Computed values

Within DFT-PBEsol, Au1 Cu1 Sn1 (I4/mmm, #139) is found to have a calculated band gap of 0.00 eV.
Al1 As3 Ga2 (I-4m2, #119) (at the lattice parameters of Ga2AlP3) was studied in HSE06@PBE, where its calculated band gap equals 1.83 eV.
Within DD-RSH-CAM with spin-orbit coupling, cesium hexabromobismuthate(III) (P4_2/m, #84) is found to have a calculated band gap of 4.45 eV.
Within DFT-PBE, antifluorite Rb2Se (Fm-3m) is found to have a calculated band gap of 1.79 eV.
Within DFT-HSE06, Mo2 S7 Zn1 (P-42_1m, #113) is found to have a calculated band gap of 1.94 eV.
scheelite-type BaWO4 (I41/a) was studied in DFT-PBE, where its calculated band gap equals 4.60 eV.
yellow-phase rubidium triiodoplumbate was studied in DFT-HSE06, where its calculated band gap equals 3.12 eV.
Within DFT-HSE06, Ge2 O6 Si1 (C2, #5) is found to have a calculated band gap of 6.07 eV.
Within HSE06@PBE, Li6 O4 Zn1 (P4_2/nmc, #137) ((001)-plane biaxial strain: +1%) is found to have a calculated band gap of 5.21 eV.
Al2PAs (P3m1) (+1.2% biaxial strain in the (11-20) plane) was studied in DFT-r2SCAN, where its calculated band gap equals 1.98 eV.
C1 N4 Th1 Zr1 (P4mm, #99) was studied in DFT-r2SCAN, where its calculated band gap equals 2.63 eV.
Within DFT-PBEsol, B27-titanium monoboride is found to have a calculated band gap of 0.00 eV. In experiments on it, the band gap is 0 eV (a metal, no gap).
AgI (Fm-3m) was studied in HSE06+D3, where its calculated band gap equals 1.64 eV. Measurements on AgI (phase not stated) find a band gap of 2.8 eV (direct).
Within DFT-r2SCAN, Cu2 K2 Ni1 O4 (C2/m, #12) is found to have a calculated band gap of 0.10 eV.
Hf1 Ni1 P1 (I4_1md, #109) was studied in DFT-r2SCAN, where its calculated band gap equals 0.00 eV.
Within GW (G0W0@PBE), antifluorite dimagnesium silicide is found to have a calculated band gap of 0.54 eV. In the lab, it shows a band gap of 0.77 eV (extrapolated to 0 K).